Computed values

We ran r²SCAN on orthorhombic Ta₄NbB₆ [Cmmm] and found that its plasma frequency ωp is 5.10 eV, its root mean square (RMS) electron velocity on the Fermi surface is 6.83 ×10⁵ m/s, its ρ0 × λ is 13.4 ×10⁻¹⁶ Ω m², its minimum plasma frequency is 4.79 eV, its Drude plasma energy (maximum over directions) is 5.37 eV and its electrical resistivity times electron mean free path (ρ·λ) for transport along the best axis is 12.0 ×10⁻¹⁶ Ω m².

We ran r2SCAN+U on monoclinic MnVO₄ [Cm] and found that its density of states effective mass for electrons is 8.2 m_e, its effective density of states in the conduction band at room temperature is 5.9e+20 per cm³, its gap to the next-higher conduction band in the same spin channel is 0.01 eV, its effective mass of holes is 4.7 m_e, its hole density-of-states effective mass is 8.5 m_e and its effective valence band density of states (300 K) is 6.2e+20 per cm³.

We ran r2SCAN + SOC on Bi4As2S3 [P-3m1] (remark: The undoped crystal's own electrons and holes change the coefficient by 10 μV/K or more up to 10¹⁹ per cm³ at 300 K, up to 10²⁰ at 600 K and up to 10²⁰ at 900 K, and the second set's often at heavier doping and lower temperature too. Those values hang on the gap, and on giving electrons and holes the same relaxation time. r2SCAN usually makes a gap too narrow. HSE06 gives these bands a gap of 0.10 eV) and found that its intrinsic Seebeck coefficient at room temperature with DOS scattering is -88 uV/K, its intrinsic Seebeck coefficient at 600 K with DOS scattering is -84 uV/K and its intrinsic Seebeck coefficient at 900 K with DOS scattering is -87 uV/K.

When monoclinic Hg₃PI₃ [Pm] (lattice fixed to that of Hg₃AsI₃) is calculated with r²SCAN, the direction-averaged hole mass mh (harmonic mean) is 0.500 m_e, the Voigt–Reuss–Hill shear modulus is 6.45 GPa, the isotropic Young's modulus in the Voigt–Reuss–Hill (VRH) scheme is 16.84 GPa, the Poisson's ratio (Voigt–Reuss–Hill average) is 0.306 and the longitudinal sound velocity vl (polycrystalline) is 1.900 km/s.

When tetragonal K₂MnSnTe₄ [I-42m] is calculated with r2SCAN+rVV10, the energy offset ΔE to the next same-spin valence band is 0.00 eV.

When the 119Sn Mössbauer resonance in monoclinic CaSn₃(P₂O₇)₂ [P2₁/c] is calculated with r²SCAN, the ⟨δ⟩ relative to CaSnO₃ or SnO₂ is 3.47 mm/s.

We ran LDA on Hf2Zr2RuRh3 [Cm] (2 + 2 superlattice) (remark: doubtful: it includes the strain energy of another functional's geometry) and found that its formation enthalpy is -0.80 eV per atom.

We ran r2SCAN+rVV10 on the (10-17) surface of TlTmSe2 [R-3m] (ending in half a plane of Tl over Se, from the bulk band edges) (remark: 4f levels left out) and found that its surface electron affinity (EA) is 2.80 eV.

When L12 YPd₃ is calculated with HSE06, the formation enthalpy is -1.08 eV per atom. Measurements on it find a formation enthalpy of -316 kJ/mol, or -0.819 eV per atom (by direct synthesis calorimetry).

We ran r²SCAN on ZrTi6N7 [R-3] and found that its volume per atom is 9.9 Å³/atom.

When SrHfO3/KTa0.5Nb0.5O3 on SrHfO3(001) is calculated with a dielectric-dependent hybrid + SOC (remark: this method failed a lab check: barrier for electrons), the conduction band step from SrHfO₃ to KTa₀.₅Nb₀.₅O₃ is -2.73 eV.

We ran r²SCAN on La2CuAu [Pmn21] and found that its volume per atom is 26.4 Å³/atom.

We ran r2SCAN+rVV10 on Pnma Pt₂Ge₃(100) on a C2/m Ni₃Sn₄(20-1) substrate and found that its work of separation W_sep is 2.29 J/m², its closest atomic contact across the interface is 2.35 Å and its contact potential difference Φ(Pt₂Ge₃) − Φ(Ni₃Sn₄) is 0.156 eV.

When monoclinic Ca₂AlGeP [P2₁/m] is calculated with r2SCAN shifted to the HSE06 gap, the computed excess of the optical onset over the energy gap is 0.80 eV, the absorption threshold for vertical transitions at α = 10 μm⁻¹ is 1.86 eV, the linear absorption coefficient (direct transitions, 589 nm) is 22 per μm and the ideal solar cell efficiency η (thickness L = 0.5 μm, direct absorption) is 7.9 %.

When Sc2O [I41/amd] is calculated with r²SCAN, the ħω_p is 2.6 eV, the vF,rms is 0.33 ×10⁶ m/s, the Fermi-level density of states g(EF) summed over spin is 0.37 per eV per atom, the λe-ph is 0.27, the electron–phonon transport coupling constant λtr is 0.30 and the phonon energy at 50% of the integrated transport EPC strength λtr is 26 meV.

We ran r2SCAN+U shifted to the HSE06 gap on HoCrO4 [I4122] and found that its index of refraction at 589 nm for light polarized perpendicular to the c-axis is 2.47 and its refractive index along the c axis at 589 nm is 2.62.